Calculated properties

Calculations on HgCr2Se3S (space group Imm2, orthorhombic) with r2SCAN yield a S magnetic moment of -0.08 Bohr magnetons.
Calculations on IrF4 (space group P212121, orthorhombic) with r2SCAN yield an Ir magnetic moment of 0.45 Bohr magnetons.
Calculations on NaCl-type GdN with r2SCAN yield a Gd magnetic moment of 6.93 Bohr magnetons and a N magnetic moment of -0.14 Bohr magnetons. In the lab, GdN (Fm-3m) shows an ordered moment of 7 μB (film, 79.4 nm, for Gd, SQUID saturation magnetisation).
Calculations on CrNi6Pt2 (space group C2/m, monoclinic) with r2SCAN yield a Cr magnetic moment of 2.65 Bohr magnetons and a Pt magnetic moment of 0.21 Bohr magnetons.
With r2SCAN, we obtain for FePt8 (space group I4/mmm, tetragonal) a Fe magnetic moment of 3.58 Bohr magnetons.
Calculations on Sc2TiNi4Ge4 (space group Immm) with r2SCAN yield a Ti magnetic moment of 0.16 Bohr magnetons and a Ni magnetic moment of 0.07 Bohr magnetons.
With r2SCAN, we obtain for Ba2CaAsO6 (space group Fm-3m, cubic) an O magnetic moment of 0.16 Bohr magnetons.
Calculations on Ta2Fe5GaB2 (space group P4/mbm) with r2SCAN yield a Ta magnetic moment of -0.04 Bohr magnetons.
With r2SCAN, we obtain for PbNpZrO6 (space group P-31c, trigonal) a Np magnetic moment of 1.02 Bohr magnetons and an O magnetic moment of -0.04 Bohr magnetons.
With r2SCAN+U, we obtain for Mn2Nb3VO12 (space group Pc, monoclinic) a V magnetic moment of 0.17 Bohr magnetons.
Calculations on BaYbCo4O7 (space group Cc, monoclinic) with r2SCAN+U yield an Yb magnetic moment of 0.91 Bohr magnetons.
Calculations on NbMnPd6 (space group P4/mmm, tetragonal) with r2SCAN yield a Mn magnetic moment of 4.28 Bohr magnetons.
Calculations on FeNi2 (space group Cmcm, orthorhombic) with r2SCAN yield a Fe magnetic moment of 2.90 Bohr magnetons.
Calculations on MnAu2 (space group I4/mmm) with r2SCAN yield a Mn magnetic moment of 4.15 Bohr magnetons and an Au magnetic moment of 0.03 Bohr magnetons. As measured, it has an ordered moment of 3 μB (CaC2 type, for Mn).
With r2SCAN+U, we obtain for RbLiPuCl5 (space group C2/c) a Pu magnetic moment of 4.72 Bohr magnetons.
With r2SCAN, we obtain for Ce3Mn2P2N3 (space group I4/mmm) a Mn magnetic moment of 1.90 Bohr magnetons and a P magnetic moment of -0.04 Bohr magnetons.
Calculations on YAg3Ti4O12 (space group Im-3) with r2SCAN yield an Ag magnetic moment of 0.31 Bohr magnetons and an O magnetic moment of 0.09 Bohr magnetons.
Calculations on MnBr4 (space group P2/c) with r2SCAN+U+rVV10 yield a Mn magnetic moment of 3.63 Bohr magnetons.
Calculations on La2CuZnSi2 (space group P-6m2) with r2SCAN yield a La magnetic moment of 0.07 Bohr magnetons.
Calculations on K2NiCl5 (space group I4mm, tetragonal) with r2SCAN+U+rVV10 yield a Ni magnetic moment of 1.15 Bohr magnetons.
Calculations on MnNi2Pd9 (space group P4/mmm, tetragonal) with r2SCAN yield a Mn magnetic moment of 4.15 Bohr magnetons and a Ni magnetic moment of 1.08 Bohr magnetons.
With r2SCAN+rVV10, we obtain for K2IrCl6 (space group Fm-3m) an Ir magnetic moment of 0.51 Bohr magnetons and a Cl magnetic moment of 0.05 Bohr magnetons. When it is measured, the ordered moment is 0.8 μB (for Ir).
With r2SCAN, we obtain for Ca8Sn2Ge (space group C2/m, monoclinic) a Ge magnetic moment of 0.03 Bohr magnetons.
With r2SCAN, we obtain for Ba3ScIr2O9 (space group P-3m1, trigonal) an Ir magnetic moment of 0.65 Bohr magnetons.
Calculations on Sc2Mn3Ir (space group P63/mmc, hexagonal) with r2SCAN yield a Sc magnetic moment of -0.24 Bohr magnetons and an Ir magnetic moment of 0.09 Bohr magnetons.
With r2SCAN, we obtain for Ce(IO3)3 (space group P21/c, monoclinic) a Ce magnetic moment of 0.95 Bohr magnetons.
With r2SCAN+U, we obtain for KVHBP2O9 (space group P-1, triclinic) a V magnetic moment of 1.55 Bohr magnetons.
With r2SCAN, we obtain for CuMnVS4 (space group Imma, orthorhombic) a Cu magnetic moment of -0.15 Bohr magnetons, a Mn magnetic moment of 3.45 Bohr magnetons and a V magnetic moment of 1.60 Bohr magnetons.
With r2SCAN, we obtain for Sr2ScRhO6 (space group Fm-3m, cubic) a Rh magnetic moment of 0.91 Bohr magnetons and an O magnetic moment of 0.13 Bohr magnetons.
Calculations on C18H26CuN4O8S2 (space group P-1) with r2SCAN+rVV10 yield a Cu magnetic moment of 0.64 Bohr magnetons.
Calculations on FeZr6Cl15 (space group Im-3m, cubic) with r2SCAN+rVV10 yield a Fe magnetic moment of -0.21 Bohr magnetons and a Zr magnetic moment of 0.08 Bohr magnetons.
Calculations on Ni14RhCu (space group Amm2, orthorhombic) with r2SCAN yield a Rh magnetic moment of 0.68 Bohr magnetons and a Cu magnetic moment of 0.04 Bohr magnetons.